Sc2HfNi3 (Cmmm) by r²SCAN (remark: metallic, and in good metals electrons carry most of the heat) → bulk-to-shear modulus ratio 2.75, v_l 4.86 km/s, transverse sound velocity 2.40 km/s, v_m 2.70 km/s, Θ_D 320 K, κ_L,min 0.86 W m⁻¹ K⁻¹
PtSnTe (Pca21) by r²SCAN → bulk-to-shear modulus ratio 1.76, v_l 4.22 km/s, transverse sound velocity 2.40 km/s, v_m 2.67 km/s, Θ_D 278 K, κ_L,min 0.61 W m⁻¹ K⁻¹
Sr2Ir(OH)8 (P21/c) by r²SCAN → bulk-to-shear modulus ratio 1.96, v_l 4.67 km/s, transverse sound velocity 2.58 km/s, v_m 2.87 km/s, Θ_D 403 K, κ_L,min 1.2 W m⁻¹ K⁻¹
EuMnOSe (Cmc21) by r²SCAN → bulk-to-shear modulus ratio 2.20, v_l 4.07 km/s, transverse sound velocity 2.16 km/s, v_m 2.42 km/s, Θ_D 261 K, κ_L,min 0.62 W m⁻¹ K⁻¹
Sr2Ni2GeN (Immm) by r²SCAN (remark: metallic, and in good metals electrons carry most of the heat) → bulk-to-shear modulus ratio 2.01, v_l 4.88 km/s, transverse sound velocity 2.67 km/s, v_m 2.97 km/s, Θ_D 331 K, κ_L,min 0.79 W m⁻¹ K⁻¹
BaYCrO4 (Pnma) by r2SCAN+U → bulk-to-shear modulus ratio 1.81, v_l 6.43 km/s, transverse sound velocity 3.63 km/s, v_m 4.04 km/s, Θ_D 504 K, κ_L,min 1.3 W m⁻¹ K⁻¹
LaRh2GaAs (P4/nmm) by r²SCAN (remark: metallic, and in good metals electrons carry most of the heat) → bulk-to-shear modulus ratio 3.35, v_l 4.69 km/s, transverse sound velocity 2.17 km/s, v_m 2.44 km/s, Θ_D 275 K, κ_L,min 0.72 W m⁻¹ K⁻¹
Ca2CoIr2 (Immm) by r²SCAN (remark: metallic, and in good metals electrons carry most of the heat) → bulk-to-shear modulus ratio 2.42, v_l 4.30 km/s, transverse sound velocity 2.22 km/s, v_m 2.49 km/s, Θ_D 273 K, κ_L,min 0.66 W m⁻¹ K⁻¹
MoPt5Zn4 (P4/mmm) by r²SCAN (remark: metallic, and in good metals electrons carry most of the heat) → bulk-to-shear modulus ratio 2.51, v_l 4.59 km/s, transverse sound velocity 2.34 km/s, v_m 2.62 km/s, Θ_D 321 K, κ_L,min 0.87 W m⁻¹ K⁻¹
KZP (KZr2(PO4)3) (R-3c) by r²SCAN → bulk-to-shear modulus ratio 2.52, v_l 7.73 km/s, transverse sound velocity 3.94 km/s, v_m 4.42 km/s, Θ_D 535 K, κ_L,min 1.4 W m⁻¹ K⁻¹
Ba2La4CuPtO10 (Cmmm) by r²SCAN → bulk-to-shear modulus ratio 2.34, v_l 5.12 km/s, transverse sound velocity 2.67 km/s, v_m 2.99 km/s, Θ_D 357 K, κ_L,min 0.94 W m⁻¹ K⁻¹
Ta4Nb3Rh (P4/mmm) by r²SCAN (remark: metallic, and in good metals electrons carry most of the heat) → bulk-to-shear modulus ratio 3.68, v_l 4.60 km/s, transverse sound velocity 2.05 km/s, v_m 2.32 km/s, Θ_D 266 K, κ_L,min 0.72 W m⁻¹ K⁻¹
TaNi3Zn2 (P4/mmm) by r²SCAN (remark: metallic, and in good metals electrons carry most of the heat) → bulk-to-shear modulus ratio 2.67, v_l 5.06 km/s, transverse sound velocity 2.53 km/s, v_m 2.84 km/s, Θ_D 365 K, κ_L,min 1.1 W m⁻¹ K⁻¹
YZr4Ru5 (P4/mmm) by r²SCAN (remark: metallic, and in good metals electrons carry most of the heat) → bulk-to-shear modulus ratio 2.11, v_l 5.59 km/s, transverse sound velocity 3.01 km/s, v_m 3.36 km/s, Θ_D 383 K, κ_L,min 0.95 W m⁻¹ K⁻¹
YScPdAu (Amm2) by r²SCAN (remark: metallic, and in good metals electrons carry most of the heat) → bulk-to-shear modulus ratio 3.53, v_l 3.94 km/s, transverse sound velocity 1.78 km/s, v_m 2.01 km/s, Θ_D 216 K, κ_L,min 0.54 W m⁻¹ K⁻¹
ZnScInS3 (Cmcm) by r²SCAN → bulk-to-shear modulus ratio 2.32, v_l 3.77 km/s, transverse sound velocity 1.97 km/s, v_m 2.21 km/s, Θ_D 233 K, κ_L,min 0.54 W m⁻¹ K⁻¹
Ti2IrSi2 (P4/mbm) by r²SCAN (remark: metallic, and in good metals electrons carry most of the heat) → bulk-to-shear modulus ratio 1.53, v_l 6.82 km/s, transverse sound velocity 4.03 km/s, v_m 4.46 km/s, Θ_D 544 K, κ_L,min 1.4 W m⁻¹ K⁻¹
Ca2Ir2Pt (Immm) by r²SCAN (remark: metallic, and in good metals electrons carry most of the heat) → bulk-to-shear modulus ratio 2.61, v_l 4.12 km/s, transverse sound velocity 2.07 km/s, v_m 2.33 km/s, Θ_D 252 K, κ_L,min 0.61 W m⁻¹ K⁻¹
nickel(III) fluoride (NiF3) (C2/m) by r2SCAN+U+rVV10 → bulk-to-shear modulus ratio 1.92, v_l 3.96 km/s, transverse sound velocity 2.19 km/s, v_m 2.44 km/s, Θ_D 322 K, κ_L,min 0.91 W m⁻¹ K⁻¹
IrSb3 (Im-3) by r²SCAN → bulk-to-shear modulus ratio 1.57, v_l 4.68 km/s, transverse sound velocity 2.75 km/s, v_m 3.04 km/s, Θ_D 309 K, κ_L,min 0.66 W m⁻¹ K⁻¹; vs measured: longitudinal speed of sound 4675 m/s (skutterudite, 298 K, ultrasonic), transverse speed of sound 2.717 km/s (skutterudite, 298 K, ultrasonic), mean speed of sound 3.015 km/s, Debye temperature 303 K (skutterudite)
Ca2Pd6Sb (C2/m) by r²SCAN (remark: metallic, and in good metals electrons carry most of the heat) → bulk-to-shear modulus ratio 3.61, v_l 4.24 km/s, transverse sound velocity 1.91 km/s, v_m 2.15 km/s, Θ_D 240 K, κ_L,min 0.63 W m⁻¹ K⁻¹
Hf6In2S (Fm-3m) by r²SCAN → bulk-to-shear modulus ratio 2.19, v_l 4.01 km/s, transverse sound velocity 2.14 km/s, v_m 2.39 km/s, Θ_D 256 K, κ_L,min 0.60 W m⁻¹ K⁻¹
Y6RuI10 (P-1) by r2SCAN+rVV10 → bulk-to-shear modulus ratio 1.48, v_l 2.81 km/s, transverse sound velocity 1.67 km/s, v_m 1.85 km/s, Θ_D 166 K, κ_L,min 0.31 W m⁻¹ K⁻¹
C8H8Cl2CuN4O8 (C2/c) by r2SCAN+rVV10 → bulk-to-shear modulus ratio 2.09, v_l 4.76 km/s, transverse sound velocity 2.57 km/s, v_m 2.87 km/s, Θ_D 393 K, κ_L,min 1.2 W m⁻¹ K⁻¹
CuAgAu (C2/m) by r²SCAN (remark: metallic, and in good metals electrons carry most of the heat) → bulk-to-shear modulus ratio 4.02, v_l 3.68 km/s, transverse sound velocity 1.59 km/s, v_m 1.80 km/s, Θ_D 215 K, κ_L,min 0.62 W m⁻¹ K⁻¹
LiGeTe2 (P-1) by r2SCAN+rVV10 → bulk-to-shear modulus ratio 1.60, v_l 2.88 km/s, transverse sound velocity 1.68 km/s, v_m 1.86 km/s, Θ_D 182 K, κ_L,min 0.37 W m⁻¹ K⁻¹
Mg3WRh4 (I4/mmm) by r²SCAN (remark: metallic, and in good metals electrons carry most of the heat) → bulk-to-shear modulus ratio 1.89, v_l 5.44 km/s, transverse sound velocity 3.03 km/s, v_m 3.38 km/s, Θ_D 410 K, κ_L,min 1.1 W m⁻¹ K⁻¹
Sc4Co2RhZn (R-3m) by r²SCAN (remark: metallic, and in good metals electrons carry most of the heat) → bulk-to-shear modulus ratio 1.74, v_l 5.57 km/s, transverse sound velocity 3.18 km/s, v_m 3.53 km/s, Θ_D 412 K, κ_L,min 1.0 W m⁻¹ K⁻¹
C11H5F4NO (P-1) by r2SCAN+rVV10 → bulk-to-shear modulus ratio 2.82, v_l 3.61 km/s, transverse sound velocity 1.77 km/s, v_m 1.99 km/s, Θ_D 276 K, κ_L,min 0.86 W m⁻¹ K⁻¹
Ni3GeS4 (C2) by r²SCAN → bulk-to-shear modulus ratio 2.23, v_l 5.38 km/s, transverse sound velocity 2.85 km/s, v_m 3.18 km/s, Θ_D 368 K, κ_L,min 0.93 W m⁻¹ K⁻¹
Sc2MnSi (Amm2) by r²SCAN (remark: metallic, and in good metals electrons carry most of the heat) → bulk-to-shear modulus ratio 1.77, v_l 5.90 km/s, transverse sound velocity 3.35 km/s, v_m 3.73 km/s, Θ_D 417 K, κ_L,min 0.99 W m⁻¹ K⁻¹
Ca3PCl3 (Pm-3m) by r2SCAN+rVV10 → bulk-to-shear modulus ratio 1.47, v_l 6.06 km/s, transverse sound velocity 3.62 km/s, v_m 4.00 km/s, Θ_D 403 K, κ_L,min 0.85 W m⁻¹ K⁻¹